DFT results

r2SCAN run on Cs2LiPS4 (C2) finished: high-frequency dielectric constant ε∞ (r2SCAN) = 3.23
r2SCAN run on ThSeS (Pnma) finished: high-frequency dielectric constant ε∞ (r2SCAN) = 9.29
r2SCAN run on Ac2O2Te (I4/mmm) finished: high-frequency dielectric constant ε∞ (r2SCAN) = 5.64
r2SCAN run on BaYO(BO3) (P-6m2) finished: high-frequency dielectric constant ε∞ (r2SCAN) = 3.44
r2SCAN run on Na3ScBr6 (C2) finished: high-frequency dielectric constant ε∞ (r2SCAN) = 3.05
r2SCAN run on Rb4Sb2O5 (P21/m) finished: high-frequency dielectric constant ε∞ (r2SCAN) = 3.15
r2SCAN run on alpha-MgCl2 (R-3m) finished: high-frequency dielectric constant ε∞ (r2SCAN) = 2.76
r2SCAN run on Li2MgH4 (Imma) finished: high-frequency dielectric constant ε∞ (r2SCAN) = 3.33
r2SCAN run on CdGa2Se4 (R-3m) finished: high-frequency dielectric constant ε∞ (r2SCAN) = 7.19 [experiment: CdGa2Se4 (I-4): electronic permittivity = 6.2 (along c)]
r2SCAN run on Cs2PtP2 (Cmcm) finished: high-frequency dielectric constant ε∞ (r2SCAN) = 6.56
r2SCAN run on Nb2Se9 (P-1) finished: high-frequency dielectric constant ε∞ (r2SCAN) = 8.50
r2SCAN run on K2MgH4 (I4/mmm) finished: high-frequency dielectric constant ε∞ (r2SCAN) = 2.96
r2SCAN run on Li2PbGeS4 (I-42m) finished: high-frequency dielectric constant ε∞ (r2SCAN) = 6.70
r2SCAN run on RbLaO2 (R-3m) finished: high-frequency dielectric constant ε∞ (r2SCAN) = 3.53
r2SCAN run on LaSI (Pbca) finished: high-frequency dielectric constant ε∞ (r2SCAN) = 5.64
r2SCAN run on CaSnN2 (R-3m) finished: high-frequency dielectric constant ε∞ (r2SCAN) = 6.64
r2SCAN run on NaCaSiO3(OH) (P21) finished: high-frequency dielectric constant ε∞ (r2SCAN) = 2.63
r2SCAN run on Na2LiGa3I12 (I-4) finished: high-frequency dielectric constant ε∞ (r2SCAN) = 3.45
r2SCAN run on CsRbHfCl6 (P3m1) finished: high-frequency dielectric constant ε∞ (r2SCAN) = 2.83
r2SCAN run on Mg2BeTeO6 (Pnma) finished: high-frequency dielectric constant ε∞ (r2SCAN) = 3.28
r2SCAN run on K2MgTe2 (Ibam) finished: high-frequency dielectric constant ε∞ (r2SCAN) = 3.96
r2SCAN run on BaHPO3 (R3m) finished: high-frequency dielectric constant ε∞ (r2SCAN) = 2.87
r2SCAN run on ordered K0.5Na0.5IO3 (P21) finished: high-frequency dielectric constant ε∞ (r2SCAN) = 3.09
r2SCAN run on antifluorite Li2S (Fm-3m) finished: high-frequency dielectric constant ε∞ (r2SCAN) = 3.63
r2SCAN run on NaBeAs (P63/mmc) finished: high-frequency dielectric constant ε∞ (r2SCAN) = 7.07
r2SCAN run on CdHSI (Pmn21) finished: high-frequency dielectric constant ε∞ (r2SCAN) = 5.20
r2SCAN run on scheelite LiYF4 finished: high-frequency dielectric constant ε∞ (r2SCAN) = 2.24
r2SCAN run on Ga(SO4)F (Cm) finished: high-frequency dielectric constant ε∞ (r2SCAN) = 2.49
r2SCAN run on LaTaO4 (Cmc21) finished: high-frequency dielectric constant ε∞ (r2SCAN) = 4.69 [experiment: LaTaO4 (monoclinic P21/c): electronic permittivity = 4.63 (ceramic, 300 K, infrared reflectivity fit)]
r2SCAN run on CsHg(CO3)F (P-6) finished: high-frequency dielectric constant ε∞ (r2SCAN) = 3.04
r2SCAN run on Sr2H2IBr (P4/nmm) finished: high-frequency dielectric constant ε∞ (r2SCAN) = 3.85
r2SCAN run on Ca2Ti5O12 (P-1) finished: high-frequency dielectric constant ε∞ (r2SCAN) = 5.69